Simulation summary

HSE06 hybrid DFT predicts that BaPuO3 (Pm-3m) has a calculated E_g^dir of 3.69 eV.

HSE06 hybrid DFT predicts that Ca12Al14O33 (I-4) (r2SCAN-optimized structure) has a calculated E_g^dir of 3.17 eV. In the lab, Ca12Al14O33 (C12A7 cage structure, I-43d) shows an optical gap of 5.0 eV (approximate value).

HSE06 hybrid DFT gives kesterite Cu2ZnGeTe4 a calculated E_g^dir of 0.76 eV, a calculated E_gap with SO coupling of 0.33 eV and a calculated direct band gap with SOC of 0.51 eV.

HSE06 hybrid DFT gives Li6SeO6 (R-3) a calculated E_g^dir of 4.89 eV and a calculated E_gap with SO coupling of 4.39 eV.

r2SCAN+rVV10 predicts that Cs2ReIBr5 (I4mm) has a calculated E_g^dir of 1.84 eV and a calculated E_gap with SO coupling of 1.54 eV.

r2SCANh predicts that half-Heusler ZrPdPb (F-43m) has a calculated E_g^dir of 1.62 eV, a density ρ of 10.16 g/cc and a decomposition energy ΔE_d (compound minus competing phases) of -137 meV/atom.

HSE06 hybrid DFT predicts that Tl3Zn2NiF9 (P-3m1) has a calculated E_g^dir of 4.72 eV and a calculated E_gap with SO coupling of 4.66 eV.

HSE06 hybrid DFT gives Sn3S4 (C2/m) a calculated E_g^dir of 0.74 eV and a calculated E_gap with SO coupling of 0.74 eV.

r2SCAN meta-GGA predicts that CaSn2O5 (Pbam) has a calculated E_g^dir of 3.09 eV and a calculated E_gap with SO coupling of 2.98 eV.

HSE06 hybrid DFT gives AgAlGe2As4 (I-4) a calculated E_g^dir of 0.59 eV and a calculated E_gap with SO coupling of 0.50 eV.

HSE06 hybrid DFT gives tetragonal NaTaO3 a calculated E_g^dir of 4.27 eV. Experimentally, NaTaO3 (perovskite, Pnma) has a band gap of 4.0 eV (powder, solid-state synthesis at 850 °C).

HSE06 hybrid DFT predicts that Zr3WN6 (Cmc21) has a calculated E_g^dir of 2.94 eV.

HSE06 hybrid DFT predicts that RuTe2 (Pa-3) has a calculated E_g^dir of 0.99 eV.

HSE06 hybrid DFT gives C9H6O4 (P21/c) a calculated E_g^dir of 3.73 eV and a calculated E_gap with SO coupling of 3.73 eV.

HSE06 hybrid DFT predicts that Fr2CaI2Cl2 (I4/mmm) has a calculated E_g^dir of 5.20 eV, a calculated E_gap with SO coupling of 4.81 eV and a calculated direct band gap with SOC of 4.81 eV.

HSE06 hybrid DFT gives Rb3K3PuBr8 (R-3m) a calculated E_g^dir of 1.31 eV.

HSE06 hybrid DFT gives InSnF3 (P21/m) a calculated E_g^dir of 2.54 eV, a calculated E_gap with SO coupling of 2.18 eV and a calculated direct band gap with SOC of 2.52 eV.

HSE06 hybrid DFT predicts that Ag2P3 (C2/m) has a calculated E_g^dir of 1.56 eV.

HSE06 hybrid DFT gives Gd2(CN2)NCl (Cmmm) a calculated E_g^dir of 2.85 eV.

HSE06 hybrid DFT gives Rb3Ca2Cl2F5 (I4/mmm) a calculated E_g^dir of 6.94 eV and a calculated E_gap with SO coupling of 6.89 eV.

HSE06 hybrid DFT predicts that CaAg2(CO3)2 (R-3) has a calculated E_g^dir of 3.79 eV and a calculated E_gap with SO coupling of 3.27 eV.

HSE06 hybrid DFT gives Nb3O7F (Cmmm) a calculated E_g^dir of 2.76 eV and a calculated E_gap with SO coupling of 2.21 eV. Experimentally, it has a band gap of 3.39 eV (powder, UV-Vis diffuse reflectance).

r2SCAN meta-GGA predicts that KScW2O8 (C2/c) has a calculated E_g^dir of 3.74 eV and a calculated E_gap with SO coupling of 3.63 eV.

HSE06 hybrid DFT gives IrSi3P2 (P1) a calculated E_g^dir of 1.64 eV, a calculated E_gap with SO coupling of 1.08 eV and a calculated direct band gap with SOC of 1.51 eV.

HSE06 hybrid DFT predicts that MgBe3SiB3P3O18 (P-6c2) has a calculated E_g^dir of 7.67 eV, a density ρ of 2.83 g/cc and a decomposition energy ΔE_d (compound minus competing phases) of 72 meV/atom.

r2SCAN+rVV10 gives Rb3Tb3ZrS8 (R-3m) (remark: 4f levels left out) a calculated E_g^dir of 2.14 eV.

HSE06 hybrid DFT predicts that pyrochlore Nd2Sn2O7 (remark: 4f levels left out) has a calculated E_g^dir of 4.45 eV and a calculated E_gap with SO coupling of 4.43 eV. In the lab, Nd2Sn2O7 (Fd-3m) shows a band gap of 3.5 eV (pyrochlore).

HSE06 hybrid DFT gives Sr2TiO(PO4)2 (Cc) a calculated E_g^dir of 4.54 eV and a calculated E_gap with SO coupling of 4.54 eV.

HSE06 hybrid DFT predicts that CdAl4As4S (R3m) has a calculated E_g^dir of 2.35 eV, a density ρ of 3.92 g/cc and a decomposition energy ΔE_d (compound minus competing phases) of -10 meV/atom.

GW (G₀W₀@r2SCAN) gives LiAl(CN2)2 (Pbcn) a calculated E_g^dir of 6.36 eV, a Z_VBM of 0.81 and a QP renormalization factor Z_CBM of 0.83.

HSE06 hybrid DFT gives Tl2Ag2GeTe4 (Ibam) a calculated E_g^dir of 0.63 eV.

HSE06 hybrid DFT gives Ba3InP3 (Cmce) a calculated E_g^dir of 1.30 eV.